orthorhombic tin selenide (space group Pnma) was studied in revPBE, where its shear modulus (isotropic average) equals 10.1 GPa, its tensile modulus (isotropic) equals 24.5 GPa, its isotropic Poisson's ratio equals 0.211, its C11 equals 18.5 GPa, its C12 equals 1.9 GPa and its C13 equals 5.8 GPa. In experiments on it, the shear modulus is 16 GPa (α), the Young's modulus is 26.4 GPa (ultrasonic pulse echo) and the Poisson's ratio is 0.37 (ultrasonic pulse echo).
hcp magnesium was studied in AM05, where its shear modulus (isotropic average) equals 19.4 GPa, its tensile modulus (isotropic) equals 49.7 GPa, its isotropic Poisson's ratio equals 0.280, its C11 equals 64.8 GPa, its C12 equals 30.1 GPa and its C13 equals 20.1 GPa. When it is measured, the shear modulus is 17 GPa (hcp), the Young's modulus is 45 GPa (hexagonal), the Poisson's ratio is 0.3 (acoustic wave velocities), the C11 is 59.7 GPa (hexagonal, single crystal, 293 K, ultrasonic), the C12 is 26.2 GPa (experimental value quoted from the AIP Handbook) and the C13 is 21.8 GPa (hexagonal, single crystal, 298 K).
Within RPBE, perovskite YTiO3 is found to have a shear modulus (isotropic average) of 72.4 GPa, a tensile modulus (isotropic) of 190 GPa, an isotropic Poisson's ratio of 0.312, a C11 of 286 GPa, a C12 of 129 GPa and a C13 of 136 GPa.
Within HSE06, cubic GdB6 (gadolinium hexaboride) (space group Pm-3m) is found to have a shear modulus (isotropic average) of 102 GPa, a tensile modulus (isotropic) of 257 GPa, an isotropic Poisson's ratio of 0.264, a C11 of 490 GPa, a C12 of 27.4 GPa and a C13 of 27.4 GPa. As measured, it has a Young's modulus of 209 GPa (polycrystal, 96.7% dense), a C11 of 467 GPa (single crystal, 200 K, ultrasonic) and a C12 of 51 GPa (single crystal, 200 K, ultrasonic).